The first ionization potential is 6.19 eV for uranium and 6.27 eV for neptunium.